1. tetragonal CuPdV2 (#123), +4.5% shear strain between [001] and [110]: mBEEF calculated bandgap energy 0.00 eV
2. cubic AsPdSe (#198): r2SCAN meta-GGA calculated bandgap energy 0.00 eV
3. tetragonal LaNaOTe (#129): r2SCAN meta-GGA calculated bandgap energy 2.54 eV
4. Sr7Ca2Al3O12F3 (P1): HSE06 hybrid DFT calculated bandgap energy 6.03 eV
5. LuInSe2 (R3m), on the lattice of ScInSe2: HSE06 hybrid DFT calculated bandgap energy 0.63 eV
6. LaCrOSe2 (C2/m): HSE06 hybrid DFT calculated bandgap energy 0.21 eV
7. ferroelectric lithium tantalate (#161), -1.5% uniaxial strain along [0001]: DD-PBE0 calculated bandgap energy 5.82 eV [expt.: unstrained LiTaO3 (R3c): band gap 4.71 eV (UV absorption edge)]
8. orthorhombic MgSSe2Zn2 (#36): r2SCAN meta-GGA calculated bandgap energy 2.70 eV
9. rhombohedral HoTe2Tl (#166): HSE06 hybrid DFT (remark: 4f levels left out) calculated bandgap energy 0.99 eV
10. monoclinic Pb2As2O7 (lead pyroarsenate) (#12): G0W0 with spin-orbit coupling calculated bandgap energy 4.22 eV
11. orthorhombic Pt2W (#63), (001) facet, 6.8 Å film: r2SCAN meta-GGA calculated bandgap energy 0.00 eV
12. orthorhombic Ni2TaTe2 (#62): HSE06 hybrid DFT calculated bandgap energy 0.00 eV